crystal; space group; case; method; remark; result; measured
bastnäsite (Ce(CO3)F); -; -; r2SCAN+U; -; spontaneous magnetization 0.16 T; -
Al1 C1 Fe2 Ru1; P4/mmm; 120° magnetic spiral; GGA-PBEsol; -; nearest-neighbor distance averaged over all atoms 2.047 angstrom; -
Ag1 B1 Se2; P-1; two-dimensional crystal, 2-layer slab; PET-MAD-S 1.6+D3(BJ) (machine-learned potential); -; cleavage energy Ecl 0.24 J/m^2; -
Ba1 Pb2 Te3; P-3m1; -; HSE; -; mean atomic volume 37.5 Å3/atom; -
Fe1 In2 Se4; I-42m; -; r2SCAN+rVV10; -; "energy above hull (E_hull) 14 meV per atom; cohesive energy Ec 3.58 eV/atom; crystal density 5.25 g/cm³"; -
Al1 Ga2 Hf1; I-4m2; -; r²SCAN; metallic, and in good metals electrons carry most of the heat; "K/μ 1.33; compressional wave velocity 5.21 km s⁻¹; transverse sound velocity 3.19 km s⁻¹; average sound velocity 3.52 km s⁻¹; Debye temperature TD 409 K; theoretical minimum κL 0.98 W/(m·K)"; -
Rh3Cu; C2/m; neutral Cu vacancy, 32-atom cell; r²SCAN; -; "mean radial shift ⟨Δr⟩ of the defect's first neighbours (negative if inward) -0.037 angstrom; largest atomic shift in the host crystal 0.042 angstrom"; -
Ga1 I4 Na3(1 0 0); I4/mmm; 16.0 Å thick; BEEF-vdW; doubtful: it includes the strain energy of another functional's geometry; γ_surf 0.14 J/m^2; -
Cu4 Ru1 Y5; P4/mmm; -; r²SCAN; -; "yttrium 4d occupation number per atom 2.2; barycentre of the filled part of the Y 4d band referenced to the Fermi energy -2.01 eV; ruthenium 4d occupation number per atom 7.5; barycentre of the filled part of the Ru 4d band referenced to the Fermi energy -1.78 eV; copper 3d occupation number per atom 9.7; barycentre of the filled part of the Cu 3d band referenced to the Fermi energy -3.17 eV"; -
C6 Hf2 Ta3 V1; P3m1; -; r2SCAN+SOC; -; DOS within ~0.4 eV of EF 0.289 states/eV per atom; -
Mg1 Pt4 Sc5; P4/mmm; -; r²SCAN; -; "mean atoms-in-molecules (AIM) basin volume for Sc 11.2 Å^3; mean atoms-in-molecules (AIM) basin volume for Mg 16.5 Å^3; mean atoms-in-molecules (AIM) basin volume for Pt 27.2 Å^3"; -
CaCl2-type CaBr2; -; -; r2SCAN0; -; mean atomic volume 33.0 Å3/atom; volume 32.74 Å³/atom (diffraction)
Al1 In1 N2; I-42d; point defect Al_i, equilibrated with the crystal's decomposition phases; r2SCAN with HSE06 band edges; further charges may be stable; E_form at the VBM (q = +3) -0.75 eV; -
MgNb4O10; P1; -; r2SCAN + SOC; The undoped crystal's own electrons and holes change the coefficient by 10 μV/K or more up to 10¹⁹ per cm³ at 600 K and up to 10²⁰ at 900 K, and the second set's often at heavier doping and lower temperature too. Those values, of which some even have their sign reversed, hang on the gap, and on giving electrons and holes the same relaxation time. r2SCAN usually makes a gap too narrow. HSE06 gives these bands a gap of 1.26 eV; "undoped σ/τ along the least conducting axis at 300 K 3.6e-05 ×10¹⁸ per Ω m s; undoped σ/τ along the least conducting axis at 600 K 0.014 ×10¹⁸ per Ω m s; undoped σ/τ along the least conducting axis at 900 K 0.11 ×10¹⁸ per Ω m s"; -
ZrCoAs; F-43m; +2.4% biaxial strain in the (001) plane; r²SCAN; without LO-TO splitting; ω_max(Γ) 251 cm⁻¹; -
Gd1 Na1 O4 Ti1; Pbcm; -; r²SCAN; -; "elastic modulus c44 82.3 GPa; elastic modulus c55 49.8 GPa; elastic modulus c66 54.1 GPa"; -